Calculated properties

Ca<sub>2</sub>NiO<sub>2</sub>Br<sub>2</sub> in I4/mmm by r2SCAN+rVV10 → largest atom-resolved magnetic moment 1.50 μB, net magnetization 0.00 T
PdTiTeO6 in P312 by r2SCAN meta-GGA → largest atom-resolved magnetic moment 1.35 μB, net magnetization 0.00 T, min(E<sub>non</sub>-FM) − E<sub>FM</sub> -32 meV per magnetic atom
CoP in Pnma by r2SCAN meta-GGA → largest atom-resolved magnetic moment 0.31 μB, net magnetization 0.15 T, abs(P(E<sub>F</sub>)) 53 %, min(E<sub>non</sub>-FM) − E<sub>FM</sub> 6.6 meV per magnetic atom
GdB4 in P4/mbm by DFT (PBE) → largest atom-resolved magnetic moment 6.88 μB, net magnetization 0.00 T, abs(P(E<sub>F</sub>)) 0.0 %, min(E<sub>non</sub>-FM) − E<sub>FM</sub> -17 meV per magnetic atom; vs measured: ordered moment = 7.14 μB (for Gd, give or take 0.17, at 2.2 K, by spherical neutron polarimetry, on a single crystal)
MnNi<sub>5</sub>Cu<sub>3</sub>Zn in Cm by r2SCAN meta-GGA → largest atom-resolved magnetic moment 3.62 μB, net magnetization 0.56 T, abs(P(E<sub>F</sub>)) 39 %, min(E<sub>non</sub>-FM) − E<sub>FM</sub> 4.1 meV per magnetic atom
YMgFe<sub>2</sub>Co<sub>2</sub> in Imm2 by r2SCAN meta-GGA → largest atom-resolved magnetic moment 2.72 μB, net magnetization 0.95 T, abs(P(E<sub>F</sub>)) 50 %, min(E<sub>non</sub>-FM) − E<sub>FM</sub> 123 meV per magnetic atom
Ti<sub>2</sub>CoBe in Fm-3m by DFT (PBE) → largest atom-resolved magnetic moment 0.98 μB, net magnetization 0.00 T, abs(P(E<sub>F</sub>)) 0.0 %, min(E<sub>non</sub>-FM) − E<sub>FM</sub> -32 meV per magnetic atom
Pb<sub>4</sub>Cu<sub>3</sub>TcO<sub>12</sub> in R3 by r2SCAN meta-GGA → largest atom-resolved magnetic moment 1.44 μB, net magnetization 0.00 T, abs(P(E<sub>F</sub>)) 67 %, min(E<sub>non</sub>-FM) − E<sub>FM</sub> -54 meV per magnetic atom
Cr5F13 in C2/m by HSE06 hybrid DFT → largest atom-resolved magnetic moment 2.91 μB, net magnetization 0.00 T, min(E<sub>non</sub>-FM) − E<sub>FM</sub> -100 meV per magnetic atom
MnW2O7 in R-3 by DFT (PBE) → largest atom-resolved magnetic moment 4.09 μB, net magnetization 0.00 T, min(E<sub>non</sub>-FM) − E<sub>FM</sub> -8 meV per magnetic atom
Mn3Co6Sn2As in I4/mmm by r2SCAN meta-GGA → largest atom-resolved magnetic moment 3.45 μB, net magnetization 1.23 T, abs(P(E<sub>F</sub>)) 72 %, min(E<sub>non</sub>-FM) − E<sub>FM</sub> 118 meV per magnetic atom
U<sub>5</sub>O<sub>13</sub> in P2/m by r2SCAN+rVV10 → largest atom-resolved magnetic moment 0.88 μB, net magnetization 0.00 T, min(E<sub>non</sub>-FM) − E<sub>FM</sub> -11 meV per magnetic atom
GdYb3O4F in R3m by r2SCAN meta-GGA → largest atom-resolved magnetic moment 6.80 μB, net magnetization 0.00 T, min(E<sub>non</sub>-FM) − E<sub>FM</sub> -5 meV per magnetic atom
Cu2Sb-type MnZnSb by r2SCAN meta-GGA → largest atom-resolved magnetic moment 3.76 μB, net magnetization 0.00 T, abs(P(E<sub>F</sub>)) 0.0 %, min(E<sub>non</sub>-FM) − E<sub>FM</sub> -6 meV per magnetic atom
U<sub>2</sub>Ni<sub>3</sub>Si<sub>6</sub> in Cmmm by r2SCAN meta-GGA → largest atom-resolved magnetic moment 2.20 μB, net magnetization 0.00 T, abs(P(E<sub>F</sub>)) 0.0 %, min(E<sub>non</sub>-FM) − E<sub>FM</sub> -60 meV per magnetic atom
Mo<sub>2</sub>Fe<sub>3</sub>As in P6<sub>3</sub>/mmc by r2SCAN meta-GGA → largest atom-resolved magnetic moment 2.65 μB, net magnetization 0.00 T, abs(P(E<sub>F</sub>)) 0.0 %, min(E<sub>non</sub>-FM) − E<sub>FM</sub> -5 meV per magnetic atom
KLiMnTe2 in I-4m2 by r2SCAN+rVV10 → largest atom-resolved magnetic moment 4.29 μB, net magnetization 0.00 T, min(E<sub>non</sub>-FM) − E<sub>FM</sub> -91 meV per magnetic atom
Fe<sub>2</sub>Mo<sub>3</sub>O<sub>12</sub> in Imm2 by r2SCAN+U → largest atom-resolved magnetic moment 3.79 μB, net magnetization 0.00 T, min(E<sub>non</sub>-FM) − E<sub>FM</sub> -3 meV per magnetic atom; vs measured: Fe2Mo3O12 (P21/c): ordered moment = 4.34 μB (for Fe, neutron diffraction)
HfNi5 in P6/mmm by DFT (PBE) → largest atom-resolved magnetic moment 0.30 μB, net magnetization 0.17 T, abs(P(E<sub>F</sub>)) 34 %, min(E<sub>non</sub>-FM) − E<sub>FM</sub> 4 meV per magnetic atom
KOsO<sub>3</sub> in R-3 by r2SCAN meta-GGA → largest atom-resolved magnetic moment 1.43 μB, net magnetization 0.47 T
alpha-VO(SO<sub>4</sub>) by r2SCAN+U (remark: the magnetic order is undecided) → largest atom-resolved magnetic moment 0.73 μB, net magnetization 0.15 T, min(E<sub>non</sub>-FM) − E<sub>FM</sub> 1 meV per magnetic atom
LaIrSe in P4/nmm by r2SCAN meta-GGA (remark: the magnetic order is undecided) → largest atom-resolved magnetic moment 0.79 μB, net magnetization 0.13 T, abs(P(E<sub>F</sub>)) 45 %, min(E<sub>non</sub>-FM) − E<sub>FM</sub> -0.1 meV per magnetic atom
Sr<sub>5</sub>FeCr<sub>2</sub>O<sub>8</sub> in Pmmm by r2SCAN+U → largest atom-resolved magnetic moment 3.37 μB, net magnetization 0.00 T, min(E<sub>non</sub>-FM) − E<sub>FM</sub> -184 meV per magnetic atom
VO<sub>2</sub> in P6<sub>3</sub>/m by r2SCAN+U → largest atom-resolved magnetic moment 0.76 μB, net magnetization 0.19 T, min(E<sub>non</sub>-FM) − E<sub>FM</sub> 13 meV per magnetic atom
BaVS<sub>3</sub> in F222 by r2SCAN meta-GGA → largest atom-resolved magnetic moment 1.60 μB, net magnetization 0.00 T, min(E<sub>non</sub>-FM) − E<sub>FM</sub> -8 meV per magnetic atom
MnNi<sub>4</sub>Be<sub>2</sub>Bi in P4/nmm by r2SCAN+rVV10 → largest atom-resolved magnetic moment 3.48 μB, net magnetization 0.00 T, abs(P(E<sub>F</sub>)) 0.0 %, min(E<sub>non</sub>-FM) − E<sub>FM</sub> -265.4 meV per magnetic atom
Hf<sub>5</sub>Ru<sub>11</sub>B<sub>4</sub> in P4/m by r2SCAN meta-GGA → largest atom-resolved magnetic moment 1.20 μB, net magnetization 0.00 T, abs(P(E<sub>F</sub>)) 0.0 %, min(E<sub>non</sub>-FM) − E<sub>FM</sub> -38 meV per magnetic atom
Pb2TaMoO6 in C2/m by r2SCAN+U → largest atom-resolved magnetic moment 1.71 μB, net magnetization 0.00 T, min(E<sub>non</sub>-FM) − E<sub>FM</sub> -28.8 meV per magnetic atom
LiCu2O2 in Pnma by r2SCAN meta-GGA → largest atom-resolved magnetic moment 0.62 μB, net magnetization 0.00 T, min(E<sub>non</sub>-FM) − E<sub>FM</sub> -2 meV per magnetic atom; vs measured: ordered moment = 0.85 μB (for Cu, give or take 0.15, the largest in an elliptical helix, the least 0.45 μB, at 12 K, by NMR and neutron diffraction, on a single crystal)
LiMnO<sub>2</sub> in P2<sub>1</sub>/c by r2SCAN meta-GGA → largest atom-resolved magnetic moment 3.21 μB, net magnetization 0.00 T, min(E<sub>non</sub>-FM) − E<sub>FM</sub> -44.7 meV per magnetic atom; vs measured: LiMnO2 (Pmmn): ordered moment = 3.69 μB (for Mn, at 11 K, by neutron diffraction, on a powder)
BaAgNpN<sub>3</sub> in Cmcm by r2SCAN meta-GGA → largest atom-resolved magnetic moment 1.27 μB, net magnetization 0.00 T, min(E<sub>non</sub>-FM) − E<sub>FM</sub> -20 meV per magnetic atom
Ba<sub>2</sub>TaMoO<sub>6</sub> in P4/mmm by r2SCAN meta-GGA → largest atom-resolved magnetic moment 1.07 μB, net magnetization 0.00 T, abs(P(E<sub>F</sub>)) 0.0 %, min(E<sub>non</sub>-FM) − E<sub>FM</sub> -295 meV per magnetic atom